Experimental results

Researchers measured SmTlPd (P-62m, 9 atoms per cell, diffraction) and found that its unit cell volume is 201.8 Å³, or 22.42 Å³ per atom.
When Yb2CdSe4 (Fd-3m, Z = 8, experimental value from ICSD) is measured, the unit cell volume is 1532 Å³, or 27.36 Å³ per atom.
When Co2VO4 (spinel, Fd-3m, Z = 8) is measured, the unit cell volume is 588.9 Å³, or 10.52 Å³ per atom.
Researchers measured Na2MgAlF7 (Imma, 44 atoms per cell, 133 K, diffraction) and found that its unit cell volume is 513.4 Å³, or 11.67 Å³ per atom.
When LiTaSiO5 (P21/c, 32 atoms per cell, diffraction) is measured, the unit cell volume is 381.2 Å³, or 11.91 Å³ per atom.
Researchers measured Cs2O (R-3m, hexagonal axes, 9 atoms per cell, diffraction) and found that its unit cell volume is 297.9 Å³, or 33.10 Å³ per atom.
Researchers measured EuSe (B1, Fm-3m, Z = 4) and found that its unit cell volume is 237.4 Å³, or 29.68 Å³ per atom.
When SmMnO3 (Pnma, 20 atoms per cell, 296 K, diffraction) is measured, the unit cell volume is 233.3 Å³, or 11.66 Å³ per atom.
Researchers measured CeTiGe (P4/nmm, 6 atoms per cell, powder X-ray diffraction) and found that its unit cell volume is 134.8 Å³, or 22.46 Å³ per atom.
When NiP2 (pyrite, Pa-3, 12 atoms per cell, 298 K) is measured, the unit cell volume is 164.8 Å³, or 13.74 Å³ per atom.
Researchers measured Fe2SiO4 (ringwoodite (spinel), Fd-3m, 56 atoms per cell, synthetic) and found that its unit cell volume is 558.3 Å³, or 9.97 Å³ per atom.
When LaNi5 (CaCu5 type, P6/mmm, 6 atoms per cell, 298 K, X-ray diffraction) is measured, the unit cell volume is 86.75 Å³, or 14.46 Å³ per atom.
When Ba3Ho4O9 (R3, hexagonal axes, 48 atoms per cell, X-ray diffraction) is measured, the unit cell volume is 809.5 Å³, or 16.86 Å³ per atom.
When Ce4Si2O7Se3 (tetragonal, I41/amd, 128 atoms per cell) is measured, the unit cell volume is 2174 Å³, or 16.98 Å³ per atom.
When RbBr (Fm-3m, Z = 4, 293 K, X-ray back-reflection) is measured, the unit cell volume is 327.2 Å³, or 40.90 Å³ per atom.
Researchers measured FeH16Ru2C6Cl6O14 (P-1, 45 atoms per cell, 150 K, diffraction) and found that its unit cell volume is 592.6 Å³, or 13.17 Å³ per atom.
Researchers measured HoB6 (cubic, Pm-3m, Z = 1) and found that its unit cell volume is 68.67 Å³, or 9.81 Å³ per atom.
Researchers measured YCo2Si2 (I4/mmm, 10 atoms per cell, powder, X-ray diffraction) and found that its unit cell volume is 147.1 Å³, or 14.71 Å³ per atom.
Researchers measured C5H2N4Cl2 (P212121, 52 atoms per cell, 120 K, diffraction) and found that its unit cell volume is 702.5 Å³, or 13.51 Å³ per atom.
When TiCo (B2, Pm-3m, 2 atoms per cell) is measured, the unit cell volume is 26.81 Å³, or 13.41 Å³ per atom.
When YbPdCu4 (AuBe5 type, F-43m, 24 atoms per cell) is measured, the unit cell volume is 348.9 Å³, or 14.54 Å³ per atom.
When LaCo5 (P6/mmm, 6 atoms per cell) is measured, the unit cell volume is 89.78 Å³, or 14.96 Å³ per atom.
Researchers measured Pb2CO3Cl2 (phosgenite, P4/mbm, Z = 4) and found that its unit cell volume is 580 Å³, or 18.13 Å³ per atom.
Researchers measured Nb2PbO6 (R3m, hexagonal axes, 81 atoms per cell, diffraction) and found that its unit cell volume is 1103 Å³, or 13.62 Å³ per atom.
Researchers measured Al2Cu (C16 type, I4/mcm, 12 atoms per cell) and found that its unit cell volume is 179.7 Å³, or 14.98 Å³ per atom.
When C7H4N (C2/c, Z = 8, 173 K, diffraction) is measured, the unit cell volume is 1013 Å³, or 10.55 Å³ per atom.
Researchers measured Li2ZnCl4 (Fd-3m, 56 atoms per cell, diffraction) and found that its unit cell volume is 1107 Å³, or 19.77 Å³ per atom.
Researchers measured Ir3Ge7 (D8f, Im-3m, 40 atoms per cell) and found that its unit cell volume is 666.5 Å³, or 16.66 Å³ per atom.
When ZnCr2O4 (spinel, Fd-3m, 56 atoms per cell, X-ray diffraction) is measured, the unit cell volume is 577.4 Å³, or 10.31 Å³ per atom.
Researchers measured H4C3O (Pbca, Z = 8, 133 K, diffraction) and found that its unit cell volume is 686.7 Å³, or 10.73 Å³ per atom.
Researchers measured Ag3SbS3 (pyrargyrite, R3c, hexagonal axes, 42 atoms per cell) and found that its unit cell volume is 918.8 Å³, or 21.88 Å³ per atom.
Researchers measured Cs3As5O9 (P31m, Z = 1, single crystal, single-crystal X-ray diffraction) and found that its unit cell volume is 373.1 Å³, or 21.95 Å³ per atom.